ScSbSeTe2 (space group No. 160) was studied in r²SCAN+D3(BJ), where its cell volume per atom equals 28.9 Å3/atom. Co6IrPt (space group P-6m2) was studied in DFT-r2SCAN, where its cell volume per atom equals 11.9 Å3/atom. Mg4Ta3NbN8 (space group No. 166) was studied in DFT-r2SCAN, where its cell volume per atom equals 10.4 Å3/atom. Within DFT-PBEsol, NbW5Mo (space group No. 42) (+2.25% biaxial strain in the (001) plane) is found to have a cell volume per atom of 16.3 Å3/atom. Within r²SCAN+U, SrFeSi4O10 (space group No. 130) is found to have a cell volume per atom of 13.6 Å3/atom. Ca2Ni3Sn5 (space group No. 72) was studied in DFT-r2SCAN, where its cell volume per atom equals 21.0 Å3/atom. Al5Ga (space group No. 5) was studied in r²SCAN+SOC, where its cell volume per atom equals 22.8 Å3/atom. SrMn3Br8 (space group R-3m) was studied in r²SCAN+U+rVV10, where its cell volume per atom equals 29.3 Å3/atom. Within PET-OMat-S (machine-learned potential), Ti2Ge5C7 (space group No. 160) (+1.2% biaxial strain in the (0001) plane) is found to have a cell volume per atom of 12.8 Å3/atom. Within rev-vdW-DF2, orthorhombic GeS (space group Pnma) is found to have a cell volume per atom of 20.9 Å3/atom. Experimentally, it has a volume of 20.48 Å³/atom (diffraction). Within DFT-r2SCAN, Ti6RuTe2 (space group No. 189) is found to have a cell volume per atom of 17.8 Å3/atom. NaAg4Cl5 (space group I4/mmm) (+1.5% uniaxial strain along [001]) was studied in GFN1-xTB (tight binding), where its cell volume per atom equals 21.4 Å3/atom. Within PET-OMat-S (machine-learned potential), Zr3Ti3N (space group No. 1) is found to have a cell volume per atom of 18.0 Å3/atom. Within PET-OMat-S (machine-learned potential), TaCoNi2Si5 (space group No. 44) is found to have a cell volume per atom of 13.9 Å3/atom. MgScRuCu (space group No. 216) was studied in revTPSS, where its cell volume per atom equals 15.6 Å3/atom. TiPd4 (space group No. 87) was studied in PET-MAD-S 1.6 (machine-learned potential), where its cell volume per atom equals 15.0 Å3/atom.